Computed values

crystal	symmetry	case	experiment	method	remark	ω_max(Γ) [1/cm]
ε-hafnium(II) hydride	I4/mmm	-	-	PET-OMAD-S (machine-learned potential)	without LO-TO splitting	1359
PtS2	P-3m1	+3% uniaxial strain along [1-100], other dimensions held	PtS2 (P-3m1): highest zone-centre phonon = 343 cm⁻¹ (film, Raman)	GFN1-xTB (tight binding)	without LO-TO splitting	316
K3Ag2Cl5	Imm2	-	-	DFT (r2SCAN)	without LO-TO splitting	200
HgCd2S3	P3m1	-	-	r2SCAN+rVV10	without LO-TO splitting	411
TiWN	P4/nmm	-	-	DFT (PBEsol)	without LO-TO splitting	547
CdZn3Se4	Cm	-	-	PET-OMAD-S (machine-learned potential)	without LO-TO splitting	214
NaAlSiSe4	I222	-	-	r2SCAN+rVV10	without LO-TO splitting	465
InScN2	P3m1	-	-	DFT (PBEsol)	without LO-TO splitting	561
BN	F-43m	-	highest zone-centre phonon = 1056 cm⁻¹ (zinc blende (cubic), Raman scattering)	DFT (PBEsol)	without LO-TO splitting	1047
AuSn3	Pm-3m	-	-	DFT (PBE)	without LO-TO splitting	109
ThCr2Si2-type BaPd2As2	-	-	-	DFT (PBEsol)	without LO-TO splitting	182
iridium(IV) oxide (IrO2)	P42/mnm	under 6 GPa	IrO2 (rutile, P42/mnm) at ambient pressure: highest zone-centre phonon = 752 cm⁻¹ (A1g, highest of Raman-active modes only, Raman scattering)	PET-OMAD-S (machine-learned potential)	without LO-TO splitting	808
xenotime-type lutetium(III) phosphate	-	under 3 GPa	LuPO4 (I41/amd) at ambient pressure: highest zone-centre phonon = 1067 cm⁻¹ (295 K, micro-Raman)	DFT (PBEsol)	without LO-TO splitting	1058
PtCuAl	P3m1	-	-	DFT (PBEsol)	without LO-TO splitting	350
PbBiScSe4	P2/m	-	-	r2SCAN+rVV10	without LO-TO splitting	239
TaO2(ClO2)	Pc	-	-	r2SCAN+rVV10	without LO-TO splitting	988
Rb2CuRhBr6	P-3m1	-	-	r2SCAN+rVV10	without LO-TO splitting	237
TiAgAl2	P-6m2	-	-	EAM (force field)	doubtful: it relaxed to a cell whose proportions differ from the given one's by over 8%; without LO-TO splitting	268
TaRhCo2	P4/mmm	-	-	DFT (PBE)	without LO-TO splitting	246
wurtzite BP	P63mc	-	BP (zinc blende, F-43m): highest zone-centre phonon = 794 cm⁻¹ (300 K, Raman scattering)	PET-OMat-S+D3(BJ) (machine-learned potential)	without LO-TO splitting	820
half-Heusler LuPtSb	F-43m	-	-	PET-OMAD-S (machine-learned potential)	without LO-TO splitting	147
hafnium(IV) oxide (HfO2)	P42/nmc	-	HfO2 (monoclinic, P21/c): highest zone-centre phonon = 774 cm⁻¹ (highest Raman-active mode, Raman spectroscopy)	PET-OMAD-S (machine-learned potential)	without LO-TO splitting	654
B2 MgAg	Pm-3m	-	-	DFT (r2SCAN)	without LO-TO splitting	205
KVBr6	I-4	-	-	r2SCAN+rVV10	without LO-TO splitting	217